| Formula | Space group | Case | experiment | Method | Remark | Result |
|---|---|---|---|---|---|---|
| NaZn2(HPO4)(PO4) | P-1 | - | - | r2SCAN shifted to the HSE06 gap | - | threshold energy for direct absorption of 1 per micrometer 6.85 eV; calculated onset energy in excess of the band gap Eg 0.79 eV; threshold energy for direct absorption of 10 per micrometer 7.55 eV; direct absorption coefficient at 589 nm 0.00 per μm; photovoltaic efficiency limit of a 0.5 μm film from direct optical transitions 0.0 % |
| BaPdTe | F-43m, no. 216 | lattice parameters set to CaPdTe values | - | r2SCAN | without LO-TO splitting | highest-frequency Γ mode without LO–TO splitting 170 cm^-1 |
| GaSe2 | P-1, no. 2 | absolute temperature 300 K | - | r2SCAN+rVV10 | - | median speed of the phonons responsible for heat conduction along the hardest heat-flow direction 0.87 km s⁻¹; median phonon lifetime (heat-carrying modes, minimum-κ direction) 24 ps |
| Hg3O7S2 | C2/c, no. 15 | spin polarisation off | - | rev-vdW-DF2 | - | density ρ 6.36 g cm⁻³ |
| film of hexagonal Zr3Al3C5(0001) on sillenite-type Bi12GeO20(110) | - | - | - | r2SCAN+rVV10 | - | smallest cross-interface atomic separation 1.72 angstrom; interface dipole barrier -1.38 eV |
| C30H12O4 | P-1 | at 6 GPa | C30H12O4 (P-1): optical gap = 2.2 eV (film, UV-vis absorption onset) | LDA | - | calculated lowest direct band-gap energy E_dir 1.161 eV |
| CuIO6Sr | P312, no. 149 | - | - | HSE06 | - | unit cell dimension a 5.104 angstrom; lattice parameter c 5.410 angstrom; density ρ 5.090 g cm⁻³; mean nearest-neighbor separation 1.956 angstrom; shortest bond length from Sr to its first coordination sphere 2.529 angstrom; longest center-to-vertex distance in the Sr coordination polyhedron 2.529 angstrom |
| ZrO2 | Pnma | at 300 K | - | r2SCAN | - | cubic force at classical thermal amplitudes (% of harmonic) 12; percentage of the inverse lifetime of heat-carrying phonons due to four-phonon collisions 4; coherence contribution to lattice thermal conductivity in percent 3 |
| Ba6FGe2N | P2_1/c, no. 14 | electrons | - | HSE06+SOC | - | (S²σ/τ)_max at T = 300 K 5.0 ×10¹⁰ W/(m K² s); (S²σ/τ)_max at T = 600 K 14 ×10¹⁰ W/(m K² s); (S²σ/τ)_max at T = 900 K 25 ×10¹⁰ W/(m K² s) |
| AlCo2Sn3Y2 | Cm, no. 8 | - | - | r2SCAN | - | unscreened free-electron (Drude) plasma energy 3.10 eV; minimum Drude plasma frequency over polarization directions 2.31 eV; ħω of the lowest plasmon 15.23 eV; opaque-surface solar absorptance α_sol 48 %; luminous transmittance of a 10 nm thick film 22 %; hyperbolic window width 0.00 eV |
| Fr3Mg2F7 | I4/mmm | - | - | r2SCAN | - | Vzz(Mg) -1.12 ×10²¹ V/m²; quadrupole asymmetry parameter for magnesium 0.00; unsigned quadrupole coupling constant (QCC) of Mg 5.37 MHz; highest ν_NQR(Mg) 1.61 MHz |
| SSb4Se3Te2 | R3m, no. 160 | - | - | rVV10 | without LO-TO splitting | highest-frequency Γ mode without LO–TO splitting 212 cm^-1 |
| melt-quenched amorphous Te-Se-Ge-As (29 at.% Se, 20 at.% Ge and 7 at.% As, balance Te) | - | - | - | r2SCAN with HSE06's shift | a learned potential made the glass | real part of the refractive index at 1550 nm 3.288 |
| calcium magnesium orthosilicate olivine | - | - | - | HSE06 | - | calculated band gap 6.5 eV |
| Co7Ti2 | Fmmm, no. 69 | - | - | BEEF-vdW | - | density of states within about 0.2 eV of the Fermi energy 1.347 states/eV per atom; spin polarisation of the electronic states near the Fermi level -60.61 %; highest spin moment of any atom 1.403 μ_B |
| BiMnO3 | Pnma | - | - | r2SCAN | - | ratio of the second-largest to the largest principal plasma energy 0.95; solar absorptance of a flat surface 74 %; daylight transmittance at a film thickness of 200 nm 17 %; negative of the ratio of the real to the imaginary part of the permittivity at 555 nm 0.00; optical reflectivity at a wavelength of 555 nm 17 %; reflectance difference between polarizations at 555 nm 2 points |
| C28H32N6 | P-1, no. 2 | - | - | r2SCAN+rVV10 | - | energy above the hull (EAH) 179 meV atom⁻¹; crystal binding energy relative to isolated atoms 4.86 eV/atom; density ρ 1.27 g cm⁻³ |
| PtZnZr4 | C2/m, no. 12 | (100) facet, 16.3 Å thick layer | - | PET-OMAD-S (machine-learned potential) | - | γ_surf 2.0 J/m^2 |
| IrLa2Mg4Pd | Amm2, no. 38 | - | - | BEEF-vdW | - | density of states within about 0.2 eV of the Fermi energy 0.607 states/eV per atom |
| CrGe2In3La3 | P-62m, no. 189 | - | - | r2SCAN | - | lanthanum 5d density of states at the Fermi energy per eV per lanthanum atom 0.51; lanthanum 4f density of states at the Fermi energy per eV per lanthanum atom 0.046; chromium 3d density of states at the Fermi energy per eV per chromium atom 0.32; indium 5s density of states at the Fermi energy per eV per indium atom 0.018; indium 5p density of states at the Fermi energy per eV per indium atom 0.18; germanium 4s density of states at the Fermi energy per eV per germanium atom 0.018 |
| Ce3Cu3Sb4 | I-43d | - | - | r2SCAN | - | magnetic moment 0.0 μB/atom |
| In7AlP8 | F-43m | holes | - | r2SCAN+SOC | - | Seebeck coefficient (1e+18 cm⁻³ doping, 900 K) 696 uV/K; Seebeck coefficient (1e+19 cm⁻³ doping, 900 K) 499 uV/K; Seebeck coefficient (1e+20 cm⁻³ doping, 900 K) 303 uV/K; Seebeck coefficient (1e+21 cm⁻³ doping, 900 K) 122 uV/K |
| La2O7Pd2 | Fd-3m, no. 227 | - | - | r2SCAN | - | highest LO frequency of the IR-active modes 587 cm^-1 |
| Cr7S6Se3Zn2 | P-31m, no. 162 | - | - | r2SCAN+U | - | largest atomic magnetic moment 3.64 μ_B; saturation magnetisation μ_0M_s 1.04 T; modulus of the electron spin polarization P(EF) 100 %; magnetic energy difference ΔE = E_other − EFM (lowest-energy other order) 62 meV per magnetic atom |
| As2Co2La | I4/mmm, no. 139 | - | volume = 17.21 Å³/atom (298 K, diffraction) | r2SCAN | - | volume 17 Å3/atom |
| ClCu6O8Sc | Fm-3m, no. 225 | - | - | r2SCAN | - | electron occupation of the 2p subshell per oxygen atom 5.0; DOS-weighted average of E − EF over occupied O 2p states -4.34 eV |
| CsMoRbSe4 | P2_1/m, no. 11 | - | - | r2SCAN+rVV10 shifted to the HSE06 gap | - | principal index of refraction at λ = 589 nm with vibration direction 13° from c 3.04; n (E ∥ b, λ = 589 nm) 3.32; refractive index for 589 nm light polarised at an angle of 32° to the a-axis 3.54 |
| rhombohedral RbNdS2(0001)/hexagonal indium nitride (0001)A heterointerface | - | - | - | r2SCAN+rVV10 with HSE06 band edges | 4f levels left out | valence band discontinuity ΔEv (positive if higher in the film) 1.19 eV; conduction band discontinuity ΔEc (positive if higher in the film) 3.58 eV |
| Heusler MnNi2Sb | - | - | volume = 13.50 Å³/atom (diffraction) | SevenNet-0 (machine-learned potential) | - | volume 14 Å3/atom |
| tungsten(110)/polar orthorhombic hafnia-type zirconia(100) | - | - | - | r2SCAN+rVV10 with HSE06 band edges | - | φBn 1.41 eV |
| CaMg(TeO3)2 | C2/c | at 300 K | - | r2SCAN | - | phonon frequency below which 50% of the heat is carried 49 cm^-1; phonon frequency below which 90% of the heat is carried 273 cm^-1 |
| N9Sr3U4 | R3, no. 146 | - | - | r2SCAN | - | energy above the hull (EAH) 53 meV atom⁻¹; crystal binding energy relative to isolated atoms 5.85 eV/atom; density ρ 8.46 g cm⁻³; E_form (SOC) -1.496 eV/atom |